Pr2SnS5 (Pbam), at 600 K by r²SCAN -> κ-weighted median phonon group velocity for transport along the least conductive direction 1.6 km s⁻¹, median phonon lifetime (heat-carrying modes, minimum-κ direction) 2.2 ps
α-SrTa2O6(100) deposited on rhombohedral BiFeO3(11-20) by r²SCAN+rVV10 -> work of separation per unit area 2.31 J m-2, d_min (film–substrate) 1.91 Å, interface dipole potential step ΔV -0.239 eV
TiSi2(001) [Fddd] deposited on hexagonal PbI2(0001) [4H polytype] by r²SCAN+rVV10 (remark: this method failed a lab check: work of separation) -> work of separation per unit area 0.56 J m-2
In2GeTe (I-42d) by r²SCAN -> V/N 33 Å³/atom
Zn4InAs3 (R-3m) by r²SCAN -> V/N 21 Å³/atom
GaAs, Ge_i migration, zinc-blende, q=+2 by HSE -> E_m (3D) 1.49 eV
cubic double perovskite Sr2AlTaO6, biaxially strained by +1.5% in the (110) plane by HSE06+BSE -> exciton binding energy (lowest direct state) 0.671 eV, 589 nm reflectivity 13.87 %, index of refraction n for 589 nm light 2.187
PdTe2 (Cmc21) by r²SCAN+rVV10 -> plasma frequency ω_p 3.52 eV, v_F,rms 5.28 ×10⁵ m/s, ρλ 22.7 ×10⁻¹⁶ Ω m², min. plasma freq. 3.34 eV, max. plasma freq. 3.79 eV, figure of merit ρλ along the optimal transport axis 20.3 ×10⁻¹⁶ Ω m²; vs experiment: PdTe2 (P-3m1): plasma energy 4.5 eV (roughly, in the basal plane, at a low temperature, from the optical conductivity's spectral weight, on a single crystal)